First-principles data

According to LC-ωPBE+SOC, Cs4Cd2SnSi (space group Amm2) has a compression modulus of 14 GPa.
According to r²SCAN+U, MgMnP2O7 (space group C2) has a compression modulus of 126 GPa.
At the r2SCAN meta-GGA level, YCuAl11 (space group C2/m) shows a compression modulus of 90 GPa.
At the r2SCAN meta-GGA level, Ti5Te (space group Cmmm) shows a compression modulus of 107 GPa.
According to MACE-MPA-0+D3(BJ) (machine-learned potential), InGa5NP4As (space group R3) has a compression modulus of 77 GPa.
According to DFT (PBEsol), Pb2Cd2SnSe5 (space group R-3m) has a compression modulus of 61 GPa.
According to r2SCAN meta-GGA, LaCr4Al8 (space group I4/mmm) has a compression modulus of 93 GPa.
According to r2SCAN meta-GGA, Sr3ScTi2O9 (space group P-3m1) has a compression modulus of 163 GPa.
At the r2SCAN meta-GGA level, Ca2ZnAl (space group Fm-3m) shows a compression modulus of 38 GPa.
At the r2SCAN meta-GGA level, HfTiCo2Cu2Al2 (space group P-4m2) shows a compression modulus of 151 GPa.
At the r2SCAN meta-GGA level, BiHfTaO6 (space group P-31c) shows a compression modulus of 149 GPa.
According to r2SCAN meta-GGA, fingerite (Cu11V6O26) has a compression modulus of 82 GPa.
According to r2SCAN meta-GGA, HfNb2Ga2 (space group P4/mbm) has a compression modulus of 161 GPa.
According to r2SCAN meta-GGA, Ca4MgAg3 (space group P4/mmm) has a compression modulus of 35 GPa.
According to r2SCAN meta-GGA, Na2ZnB6O11 (space group C2/c) has a compression modulus of 61 GPa.
At the r2SCAN meta-GGA level, MgGa2Al (space group Pnma) shows a compression modulus of 65 GPa.
According to r²SCAN+rVV10, Ag2Ga2TeS3 (space group C2) has a compression modulus of 60 GPa.
At the r2SCAN meta-GGA level, YMg2Co (space group P-1) shows a compression modulus of 49 GPa.
According to r2SCAN meta-GGA, LiMg2Ga (space group Fm-3m) has a compression modulus of 45 GPa.
At the r2SCAN meta-GGA level, Pt2MnIn (space group I4/mmm) shows a compression modulus of 172 GPa.
At the r2SCAN meta-GGA level, FeCoNi4 (space group Pmmm) shows a compression modulus of 216 GPa.
According to r²SCAN+U, MgNiSi2O6 (space group C2/c) has a compression modulus of 134 GPa.
According to r²SCAN+U, delafossite CuFeO2 (space group R-3m) has a compression modulus of 161 GPa. Experimentally, CuFeO2 (R-3m) has a bulk modulus of 148 GPa (powder, high-pressure X-ray diffraction).
According to r2SCAN meta-GGA, Ta5Ni (space group C2/m) has a compression modulus of 207 GPa.
According to r2SCAN meta-GGA, LaScGe2O7 (space group C2) has a compression modulus of 123 GPa.
At the r²SCAN+rVV10 level, clinometaborite (metaboric acid) shows a compression modulus of 32 GPa.
At the DFT (PBEsol) level, Zr5TiN6 (space group P-3m1) shows a compression modulus of 271 GPa.
According to r2SCAN meta-GGA, lithium triborate (space group P2_1) has a compression modulus of 172 GPa.
At the DFT (PBEsol) level, gallium phosphide (space group Pa-3) (keeping the GaAs lattice) shows a compression modulus of 44 GPa. Experimentally, unstrained GaP (F-43m) has a bulk modulus of 88.7 GPa.
At the r2SCAN meta-GGA level, YNi2GaSi (space group P4/nmm) shows a compression modulus of 137 GPa.
According to r2SCAN meta-GGA, Ca3PtAl3Si2 (space group P-62m) has a compression modulus of 79 GPa.
According to r²SCAN+U, Cu3SiO4 (space group P4/n) has a compression modulus of 140 GPa.